{"compound": "CaZrO3", "space_group": "R3c", "method": "r2SCAN", "electric field gradient V_zz at Ca [×10²¹ V/m²]": 2.81, "EFG asymmetry parameter η at the Ca site": 0.00, "Ca quadrupolar coupling constant C_Q (absolute value) [MHz]": 2.77, "highest zero-field quadrupole resonance frequency of the Ca nuclei [MHz]": 0.594, "electric field gradient V_zz at Zr [×10²¹ V/m²]": 3.07, "EFG asymmetry parameter η at the Zr site": 0.00}
{"compound": "NiFeO(PO₄)", "space_group": "Pnma, No. 62", "system": "300 K", "method": "r²SCAN+U", "median mean free path of heat-carrying phonons [nm]": 37, "κ-weighted median phonon speed [km s⁻¹]": 3.4, "median heat-carrier lifetime [ps]": 8.8}
{"compound": "NiB₄", "space_group": "Cm, No. 8", "method": "r2SCAN", "ħω_p (intraband, unscreened) [eV]": 2.43, "minimum unscreened plasma energy over polarizations [eV]": 2.12, "lowest bulk plasmon energy [eV]": 23.60, "onset of interband transitions [eV]": 0.35, "opaque-surface solar absorptance α_sol [%]": 56, "fraction of daylight transmitted by a 10-nm-thick film [%]": 39}
{"compound": "InB₂AsSb₂", "space_group": "P3m1, No. 156", "method": "BEEF-vdW", "lowest zone-center optical phonon frequency (negative if imaginary) [1/cm]": 23.70}
{"compound": "huntite-type neodymium aluminum borate", "system": "600 K", "method": "r2SCAN", "cubic anharmonicity of the forces at classical thermal amplitudes as a percentage of the harmonic term": 16, "4ph percentage of the scattering rate of heat-carrying modes": 14, "off-diagonal contribution to lattice thermal conductivity in percent": 20}
{"compound": "AcScTeO₆", "space_group": "P312, No. 149", "method": "r2SCAN", "conduction-band density-of-states effective mass [m_0]": 0.55, "N_c at 300 K [cm^-3]": 1e+19, "ΔE to next CB [eV]": 2.44, "effective mass of holes [m_0]": 5.2, "density of states effective mass of holes [m_0]": 4.8, "valence band effective density of states N_v at 300 K [cm^-3]": 2.7e+20}
{"compound": "Rb₂Nb(IO₃)₆", "space_group": "R3̄, No. 148", "method": "r2SCAN", "formation energy relative to the convex hull [meV/atom]": 22, "cohesive energy [eV atom⁻¹]": 3.30, "D_calc [g cm⁻³]": 4.88, "formation enthalpy with spin-orbit coupling [eV atom⁻¹]": -0.820}
{"compound": "Li4RhSiO6", "space_group": "C2", "method": "HSE06", "calculated bandgap energy [eV]": 1.48}
{"compound": "Ti₂GaC", "space_group": "R3m, No. 160", "method": "PBEsol", "lowest zone-center optical phonon frequency (negative if imaginary) [1/cm]": 117.2, "ρ_ab (phonon-limited, 300 K) [μΩ cm]": 10.10, "phonon contribution to the c-axis resistivity at 300 K [μΩ cm]": 85.27, "λ_e-ph": 0.171, "electron MFP at 300 K [nm]": 12.97}
{"compound": "C11H11ClN4O2", "space_group": "Cc", "method": "r²SCAN+rVV10", "formation energy relative to the convex hull [meV/atom]": 218, "cohesive energy [eV atom⁻¹]": 4.94, "D_calc [g cm⁻³]": 1.60}
{"compound": "melt-quenched amorphous Al₀.₇Si₀.₁₄Hf₀.₀₉La₀.₀₇O₁.₂₆N₀.₂₄", "method": "r²SCAN+rVV10", "remark": "a learned potential made the glass", "constant-volume specific heat (harmonic approximation, 100 K) [J/(g K)]": 0.182, "constant-volume specific heat (harmonic approximation, 150 K) [J/(g K)]": 0.304, "constant-volume specific heat (harmonic approximation, 200 K) [J/(g K)]": 0.410, "constant-volume specific heat (harmonic approximation, 250 K) [J/(g K)]": 0.497, "constant-volume specific heat (harmonic approximation, 300 K) [J/(g K)]": 0.566, "constant-volume specific heat (harmonic approximation, 400 K) [J/(g K)]": 0.662}
{"compound": "G-lanthanum disilicate", "system": "conduction electrons", "method": "r²SCAN+SOC", "remark": "The electrons are so heavy that they may hop rather than move in bands, which the calculation assumes", "thermopower at 900 K for a doping level of 1e+18 cm⁻³ [μV K⁻¹]": -871, "thermopower at 900 K for a doping level of 1e+19 cm⁻³ [μV K⁻¹]": -673, "thermopower at 900 K for a doping level of 1e+20 cm⁻³ [μV K⁻¹]": -474, "thermopower at 900 K for a doping level of 1e+21 cm⁻³ [μV K⁻¹]": -276}
{"compound": "Ca₃Ga₂O₆", "space_group": "I4/mmm, No. 139", "method": "r2SCAN", "elastic shear modulus [GPa]": 52.8, "modulus of elasticity [GPa]": 141, "ν": 0.33, "D_calc [g cm⁻³]": 4.39, "K [GPa]": 140, "universal anisotropy factor A_U": 5.1}
{"compound": "CoRh₂Al₄", "space_group": "P4/mmm, No. 123", "method": "r2SCAN", "reflectance at 450 nm [%]": 49, "reflectance at 550 nm [%]": 50, "reflectance at 633 nm [%]": 55, "reflectance at 650 nm [%]": 55}
{"compound": "Rb₂Tl₂PbCl₆", "space_group": "C2/m, No. 12", "method": "r²SCAN+rVV10", "conduction-band density-of-states effective mass [m_0]": 0.81, "N_c at 300 K [cm^-3]": 1.8e+19, "ΔE to next CB [eV]": 0.57, "effective mass of holes [m_0]": 1.7, "density of states effective mass of holes [m_0]": 4.5, "valence band effective density of states N_v at 300 K [cm^-3]": 2.4e+20}
{"compound": "Y₃Au₂Zn₉", "space_group": "Immm, No. 71", "method": "r2SCAN", "average partial charge on yttrium by Bader partitioning [e]": 1.67, "average partial charge on gold by Bader partitioning [e]": -1.14, "average partial charge on zinc by Bader partitioning [e]": -0.30}
{"compound": "amorphous HfO2", "system": "H on O's site, mean over sites, Fermi level at the valence band's top, against H2 molecules and O2 molecules", "method": "HSE06", "remark": "this method failed its lab check; a learned potential made the glass; the carrier often lies away from the defect", "formation energy of the defect with charge -1 [eV]": 10.22}
{"compound": "Te₂Se", "space_group": "P6₃mc, No. 186", "system": "at 3 gigapascals", "method": "LDA", "lowest zone-center optical phonon frequency (negative if imaginary) [1/cm]": 39.57}
{"compound": "Ba₃Ag₃Zn₈", "space_group": "Immm, No. 71", "method": "r2SCAN", "Ba 5d PDOS at E_F (states/eV/Ba atom)": 1.01, "Ag 4d PDOS at E_F (states/eV/Ag atom)": 0.040, "Zn 3d PDOS at E_F (states/eV/Zn atom)": 0.007}
{"compound": "V2IrC", "space_group": "R-3m", "method": "r2SCAN", "vanadium 3d occupation number per atom": 3.9, "occupied V 3d band center relative to the Fermi level [eV]": -2.94, "iridium 5d occupation number per atom": 7.9, "occupied Ir 5d band center relative to the Fermi level [eV]": -3.42, "carbon 2p occupation number per atom": 3.3, "occupied C 2p band center relative to the Fermi level [eV]": -4.83}
{"compound": "SrAg₄Sn₂", "space_group": "P4₂/mnm, No. 136", "method": "r2SCAN", "ε_1 at 633 nm": -4.4, "imaginary part of the dielectric function at 633 nm": 19}
{"compound": "C24H20N4O4", "space_group": "P-1", "method": "r²SCAN+rVV10", "Pugh's ductility index (B/G)": 2.62, "longitudinal speed of sound [km s⁻¹]": 4.16, "shear wave velocity [km s⁻¹]": 2.10, "average sound velocity [km s⁻¹]": 2.35, "Debye temperature θ_D [K]": 334, "amorphous limit of the lattice thermal conductivity [W/mK]": 1.1}
{"compound": "La₂YAlN", "space_group": "P4/mmm, No. 123", "method": "r2SCAN", "bulk modulus K [GPa]": 76}
{"compound": "barium diselenite", "space_group": "P2₁/c, No. 14", "method": "r2SCAN", "minimum Se–O interatomic distance [Å]": 1.67, "minimum Ba–O interatomic distance [Å]": 2.74}
{"compound": "CaMgMn₂O₄", "space_group": "R3̄m, No. 166", "method": "a symmetry test for piezoelectricity", "largest squared coupling factor of the longitudinal thickness mode [%]": 0.0, "maximum longitudinal piezoelectric strain coefficient [pC/N]": 0.0, "magnitude of the longitudinal piezoelectric coefficient d_33 along c [pC/N]": 0.0, "maximum longitudinal piezoelectric stress coefficient [C m⁻²]": 0.00, "largest thin-film transverse piezoelectric coefficient e31,f [C m⁻²]": 0.00, "maximum piezoelectric voltage constant g_33 [mV m/N]": 0.0}
{"compound": "ZrTi2Si3", "space_group": "I4/mmm", "method": "SevenNet-l3i5 (machine-learned potential)", "remark": "without LO-TO splitting", "ω_max(Γ) [1/cm]": 421}
{"compound": "beta-lithium beryllium silicate", "method": "AMSET (on r²SCAN's bands)", "electron drift mobility in the PV cell [cm² V⁻¹ s⁻¹]": 139.9, "μ_p in the cell [cm² V⁻¹ s⁻¹]": 8.0}
{"compound": "Pd8Zn2Se", "space_group": "Immm", "method": "r2SCAN", "reflectance at 450 nm [%]": 53, "reflectance at 550 nm [%]": 59, "reflectance at 633 nm [%]": 59, "reflectance at 650 nm [%]": 59}
{"compound": "cubic antiperovskite Ca₃GeO", "space_group": "Pm3̄m, No. 221", "system": "at 2 gigapascals", "experiment": "Ca3GeO (Pm-3m) at ambient pressure: a = 4.728 Å (diffraction)", "method": "r2SCAN", "unit-cell parameter a [Å]": 4.659, "D_calc [g cm⁻³]": 3.429, "mean nearest-neighbour (NN) spacing [Å]": 2.523, "shortest O–neighbor distance in the first coordination shell [Å]": 2.330, "d_max from O to its first coordination shell [Å]": 2.330, "relative change in volume ΔV/V_0 [%]": -2.858}
{"compound": "Be₃Si₂O₇", "space_group": "R32, No. 155", "method": "r2SCAN", "D_calc [g cm⁻³]": 2.49, "energy relative to competing phases [meV/atom]": 148, "cohesive energy [eV atom⁻¹]": 6.25}
{"compound": "calcium disilicide", "space_group": "P6₃/mmc, No. 194", "system": "face: (0 0 1)", "method": "a learned potential, on slabs that it relaxed and DFT didn't", "average surface energy of the equilibrium crystal shape from slabs relaxed with a machine-learned potential rather than DFT [J/m²]": 0.63, "percentage area of the dominant form in the equilibrium habit, from slabs optimised with a machine-learned interatomic potential and not DFT [%]": 80, "equilibrium crystal shape (ECS) flatness (slabs relaxed by ML potential, not DFT)": 1, "equilibrium morphology elongation (slabs optimised with an ML potential, not with DFT)": 1.13, "sphericity Ψ of the Wulff construction from slabs optimized with a machine-learned interatomic potential and not with DFT": 0.93, "area fraction of {001} facets in the Wulff shape (MLIP-relaxed slabs, no DFT relaxation) [%]": 0.00}
{"compound": "Rb₃NpO₄(OH)₂·3H₂O", "space_group": "C2/c, No. 15", "system": "Mössbauer hyperfine parameters of 237Np", "method": "r2SCAN", "Np isomer shift relative to NpAl₂ [mm/s]": -77, "Mössbauer quadrupole coupling of neptunium [mm/s]": -132.74, "electric field gradient V_zz at Np [×10²¹ V/m²]": -67.8, "EFG asymmetry parameter η at the Np site": 0.37}